Calculated properties

At the DFT (r2SCAN) level, Ca2MgMn2P2O2 (space group I4/mmm) shows a density of 3.70 g/cm^3 and an energy of cohesion of 4.64 eV atom⁻¹.
According to G0W0 from HSE06, orthorhombic iron(II) oxide (FeO) (space group Immm) (start: HSE06) has a bandgap from single-shot GW on top of HSE06 of 2.12 eV, a minimum spin-conserving direct band gap (HSE06+G0W0) of 2.66 eV, a splitting between majority- and minority-spin conduction band edges in HSE06-based G0W0 of 0.00 eV and a splitting between majority- and minority-spin valence band edges in HSE06-based G0W0 of 0.00 eV.
At the isotropic Eliashberg theory in r2SCAN level, Ba3SrSn3Si (space group Amm2) shows a superconducting critical temperature Tc (isotropic Migdal–Eliashberg, r2SCAN) of 0.0 K.
According to DFT (PBEsol), rhombohedral Ti2CO (space group R-3m) (at the lattice parameters of Ti2CN) has a room-temperature resistivity of 12.8 μΩ-cm.
At the r2SCAN+rVV10 level, orthorhombic RbCu2TaTe4 (space group Ama2) shows a formation energy per atom of -0.53 eV atom⁻¹.
According to hybrid DFT (HSE06), cubic antiperovskite Sr3NSb (+2.4% biaxial strain in (111), no Poisson relaxation) has a calculated E_gap of 0.97 eV. As measured, Sr3NSb (Pm-3m) has an optical gap of 1.15 eV (at an unstated temperature, by diffuse reflectance, on a powder).
According to DFT (r2SCAN), L12 TiPd3 (remark: without LO-TO splitting) has a highest Γ-point phonon frequency of 215 cm^-1.
According to rigid-ion Morse (force field), MgAl2O4 spinel (space group Fd-3m) has a mean atomic volume of 9.4 Å³/atom. As measured, it has a volume of 9.42 Å³/atom (diffraction).
At the DFT (PBEsol) level, hexagonal Ta2NbN3 (space group P-6) shows a softest optical mode frequency at q = 0 (negative if unstable) of 150.0 cm^-1, a basal-plane ρe-ph at 300 K of 11.19 μΩ-cm, a phonon-limited resistivity along the c axis at 300 K of 11.41 μΩ-cm, a dimensionless electron–phonon coupling λel-ph of 0.117 and an electron mean free path at 300 K of 31.65 nm.
At the DFT (PBE) level, RbPbLuF6 (space group Cmc21) shows a magnetic moment per atom of 0.00 Bohr magnetons per atom.
At the HSEsol level, KAg2SbS4 (space group I-42m) shows a formation energy per atom of -0.46 eV atom⁻¹.
According to DFT (r2SCAN), cubic MgAuIn (space group F-43m) has a compression modulus of 74 GPa.
According to DFT (r2SCAN), rhombohedral Lu3(BO3)(CO3)3 (space group R-3c) has a magnetic moment per atom of 0.00 Bohr magnetons per atom.
According to PET-OMAD-S (machine-learned potential), cubic ordered GaSb0.25P0.75 (space group P-43m) has a Hill-averaged shear modulus GH of 40.68 GPa, a Young's modulus E in the Hill approximation of 102.1 GPa, a largest normal-mode wavenumber at the simulation cell's Brillouin-zone center of 334.4 cm^-1, a formation energy referenced to the F-43m phases of GaSb and GaP of 50.95 meV per atom, a Poisson's ratio from the Hill-averaged bulk and shear moduli of 0.255 and a Vickers hardness HV from an empirical formula of 6.143 GPa.
At the DFT (r2SCAN) level, cubic Li3Au (space group Fm-3m) shows a mean atomic volume of 15.3 Å³/atom. As measured, Li3Au (Fm-3m) has a volume of 15.64 Å³/atom (diffraction).
At the r2SCAN+rVV10 level, orthorhombic ordered NiTeBr0.5Cl0.5 (space group Pmm2) shows a density of 6.03 g/cm^3, an energy above the convex hull of competing phases of 120 meV per atom, an energy of cohesion of 3.40 eV atom⁻¹ and a N(EF) of 0.38 per eV per atom.
At the RPBE level, CdI2-type palladium ditelluride (-1.2% isotropic strain within the (0001) plane) shows a mean atomic volume of 25.7 Å³/atom. In experiments on unstrained PdTe2 (P-3m1), the volume is 23.90 Å³/atom (113 K, diffraction).
At the r2SCAN+rVV10 level, RbKAu2 (space group Fm-3m) shows a density of 6.96 g/cm^3, an energy above the convex hull of competing phases of 38 meV per atom, an energy of cohesion of 2.58 eV atom⁻¹ and a N(EF) of 0.01 per eV per atom.
According to AM05, zincblende zinc sulfide has a mean atomic volume of 19.4 Å³/atom. Experiment gives it a volume of 19.78 Å³/atom (diffraction).
According to DFT (r2SCAN), Mg2WRe2O12 (space group Pbcn) has a formation energy per atom of -2.23 eV atom⁻¹.
At the DFT (r2SCAN) level, tetragonal NaSiBO4 (space group I-4) shows a mean atomic volume of 10.7 Å³/atom. When NaSiBO4 (P63) is measured, the volume is 10.25 Å³/atom (diffraction).
At the hybrid DFT (HSE06) level, K2O (space group P42/mnm) shows a calculated direct gap Eg^dir of 1.87 eV.
At the PET-OMAD-S (machine-learned potential) level, tetragonal InBAs2 (space group P-4m2) shows an elastic modulus C44 of 54.94 GPa, a Poisson's ratio from the Hill-averaged bulk and shear moduli of 0.295, a Vickers hardness HV from an empirical formula of 5.511 GPa, a longitudinal wave velocity of the polycrystalline aggregate of 4.699 km/s, a transverse wave speed cT in a polycrystalline solid of 2.534 km/s and a θD from elastic constants of 309.6 K.
At the PBEsol+DMFT at 600 K with a fixed double counting level, tetragonal ordered K0.5Na0.5Mn2P2 (space group P4/mmm) (double counting: fixed, kelvin: 600) shows a magnetic-ion contribution to the states at the poorer edge of the DMFT gap (0 if there is no gap or a wide band sets it) of 0.0 %.